Ca5Ge2Po2 (space group I4_1/acd) by HSE -> calculated least direct gap 1.55 eV, calculated band gap with spin-orbit coupling 1.39 eV
Sc2Mo3O12 (space group Pbcn) by r²SCAN (remark: without LO-TO splitting) -> highest zone-center phonon frequency 1007 cm⁻¹
LiCa2NSe (space group P4/mmm) by GGA-PBEsol (remark: doubtful) -> mean electronic relative permittivity 6.815, long-wavelength refractive index (mean over directions) 2.611
AlAsO3 (space group R-3) by r²SCAN -> bulk modulus 43 GPa
In2Sn2Se5 (space group C2/m) by r2SCAN+rVV10 -> calculated band gap 0.3 eV
GdMn2Si2 (space group I4/mmm), +1.6% (001) biaxial strain, out-of-plane dimension fixed by PBEsol+SOC -> net magnetic moment 2.1 μB per atom [experiment: unstrained GdMn2Si2 (tetragonal ThCr2Si2-type, I4/mmm): saturation moment per atom 0.9 μB (5 K, vibrating sample magnetometry)]
n=2 Ruddlesden-Popper Rb2SrNb2O7 by r²SCAN -> bulk modulus 93 GPa
Cs2LuScTe4 (space group R-3m), SL with (m, n) = (1, 1) by r²SCAN -> mean electron effective mass 0.68 electron masses
PaSc3 (space group P-6m2) by GGA-PBEsol (remark: the magnetic order is undecided) -> net magnetic moment 0.2 μB per atom
Bi2MgO4 (space group C2/m), point defect H_i, defect formation energy minimized over growth conditions by r2SCAN with HSE06 band edges -> formation energy with Fermi level in mid gap 0.14 eV
Co3Ni12Rh (space group P4/mmm) by r²SCAN -> electrons per atom (filled shells, Co 3d) 7.7, band centre from the Fermi level (filled shells, Co 3d) -3.10 eV, electrons per atom (filled shells, Ni 3d) 8.8, band centre from the Fermi level (filled shells, Ni 3d) -2.46 eV, electrons per atom (filled shells, Rh 4d) 8.4, band centre from the Fermi level (filled shells, Rh 4d) -3.09 eV
anti-bixbyite Mg3N2, (110) slab, top layer Mg3N, then 2 N, from the bulk band edges by r²SCAN -> surface ionization energy 4.7 eV